Calculated properties

Crystal & Symmetry & System & Functional & Remark & Result & expt. \\
\hline
Th$_4$B$_{12}$O$_{36}$P$_4$ & P$\bar{1}$, triclinic & - & r²SCAN, of the electrons alone, at long wavelengths & - & refractive index n 1.610; birefringence 0.112 & - \\
CaGa2N2 & R-3m & - & hybrid DFT (HSE06) & - & V/N 13.2 Å³/atom & - \\
BaRh$_4$Sb$_{12}$ (barium rhodium antimonide) & Im$\bar{3}$, cubic & - & a learned potential, quasi-harmonic to first order, on a structure that the potential relaxed and DFT didn't & - & thermal expansion coefficient along the c axis at room temperature from a machine-learned potential 8.4 ppm/K & - \\
Hf-Pd compound Hf$_2$Pd & I4/mmm, tetragonal & at the lattice parameters of Hf$_2$Au & DFT (r2SCAN) & - & DOS near E$_F$ (about ±0.2 eV) 0.711 states/eV per atom; average band velocity magnitude at E$_F$ 4.228 10⁵ m/s; intraband plasma frequency ω$_p$ (isotropic average) 4.569 eV; ħω_p,ab 4.371 eV; Drude plasma energy ħω_p along the c axis 4.942 eV; (ρλ)_avg over directions 12.14 10⁻¹⁶ Ω m² & - \\
BeMoO$_4$ (beryllium molybdate) & P3$_1$21, trigonal & - & r²SCAN+U & - & D$_{calc}$ 3.28 g/cc & - \\
SbOCl$_5$ & P$\bar{1}$, triclinic & - & r²SCAN+D4 & - & computed band-gap energy 1.89 eV & - \\
Mn5O8 & C2/m & - & DFT (r2SCAN) & - & largest local moment 3.96 μB; saturation magnetization 0.00 T; ferromagnetic stabilization energy relative to the lowest competing magnetic order -42.4 meV per magnetic atom & ordered moment = 2.4 μB (for Mn, 9 K, neutron powder diffraction) \\
Cs2SnGeCl6 & R3m & - & r²SCAN+rVV10 & - & lowest optical phonon frequency -26 cm^-1; maximum phonon frequency ω$_{max}$ at Γ (with NAC) 287 cm^-1 & - \\
BaSbO$_3$ & R$\bar{3}$, rhombohedral & - & r²SCANh & - & V/N 15.1 Å³/atom & - \\
ScAl$_2$N$_3$ (scandium aluminum nitride) & P3m1, trigonal & - & PET-OMAD-S+D3(BJ) (machine-learned potential) & - & isotropic average of the lattice thermal conductivity tensor at room temperature 105.3 W/mK; lattice thermal conductivity perpendicular to the c axis at room temperature 125.7 W/mK; lattice thermal conductivity κ$_L$ along c at room temperature 64.27 W/mK; directionally averaged lattice thermal conductivity at room temperature without isotope scattering 105.4 W/mK & - \\
NiTaTe$_5$ (nickel tantalum telluride) & Cmcm, orthorhombic & - & r²SCAN+rVV10 & - & magnetic moment 0.00 μB/atom & - \\
WMoC$_2$ (tungsten molybdenum carbide) & Imm2, orthorhombic & - & SevenNet-0 (machine-learned potential) & - & V/N 10.5 Å³/atom & - \\
3C-silicon carbide & F$\bar{4}$3m, cubic & -2% [110] uniaxial strain & DFT-PBEsol & - & computed smallest direct gap 4.257 eV & unstrained SiC (cubic, F-43m): smallest direct gap = 6.0 eV (300 K) \\
Rh$_4$SnAs$_3$ (rhodium tin arsenide) & Imm2, orthorhombic & - & DFT (r2SCAN) & - & magnetic moment 0.00 μB/atom & - \\
ScNi$_2$Ge (scandium nickel germanide) & P6$_3$/mmc, hexagonal & - & DFT (r2SCAN) & - & E$_{form}$ -0.64 eV atom⁻¹ & - \\
hR3-calcium disilicide & - & +2.4% [1$\bar{1}$00] uniaxial strain & DFT-PBEsol & - & c 15.61 Å; D$_{calc}$ 2.403 g/cc; nearest-neighbor distance averaged over all atoms 2.630 Å; shortest center-to-vertex distance in the Si coordination polyhedron 2.413 Å; first-shell Si bond distance (max.) 2.432 Å; avg. transverse strain ε$_T$ -0.513 % & unstrained CaSi2 (3-layer polytype, R-3m): a = 3.825, c = 15.882 Å (powder X-ray diffraction); unstrained CaSi2 (C12, R-3m): density = 2.5 g/cm³ \\
GeSi$_3$ & P3m1, trigonal & ε$_{biax}$ = +3% in the (0001) plane, all other strains zero & CHGNet 0.3.0 (machine-learned potential) & without LO-TO splitting & highest optical phonon frequency at Γ 333 cm^-1 & Si0.75Ge0.25 (diamond-type random alloy, Fd-3m): highest zone-centre phonon = 502 cm⁻¹ (film, 300 K, Raman scattering) \\
half-Heusler PtHoSb & - & - & DFT-PBE & - & D$_{calc}$ 11.16 g/cc; energy above the convex hull of competing phases -170 meV atom⁻¹; N(E$_F$) 0.00 per eV per atom & - \\
AgZn$_2$InTe$_4$ (silver zinc indium telluride) & I$\bar{4}$, tetragonal & - & r²SCAN+rVV10 & - & D$_{calc}$ 5.86 g/cc; energy above the convex hull of competing phases 7 meV atom⁻¹; E$_{coh}$ per atom 2.82 eV atom⁻¹ & - \\
Sc$_3$ZrS$_4$ (scandium zirconium sulfide) & Pm$\bar{3}$m, cubic & - & DFT-PBE & - & E$_{form}$ -1.76 eV atom⁻¹ & - \\
PtVSSe$_3$ & Pm, monoclinic & - & PBE+D3(BJ) & - & average interlayer spacing 5.502 Å & - \\
CsKNaAs (cesium potassium sodium arsenide) & F$\bar{4}$3m, cubic & - & DFT (r2SCAN) & - & E$_{form}$ -0.43 eV atom⁻¹ & - \\
ZrTiNi$_2$P$_2$ (zirconium titanium nickel phosphide) & P2$_1$/m, monoclinic & - & DFT (r2SCAN) & - & D$_{calc}$ 6.66 g/cc; energy above the convex hull of competing phases 45 meV atom⁻¹; E$_{coh}$ per atom 5.56 eV atom⁻¹; N(E$_F$) 0.51 per eV per atom & - \\
K2Ag2F9 & C2/m & - & DFT (r2SCAN) & - & largest local moment 0.38 μB; saturation magnetization 0.00 T; ferromagnetic stabilization energy relative to the lowest competing magnetic order -2 meV per magnetic atom & - \\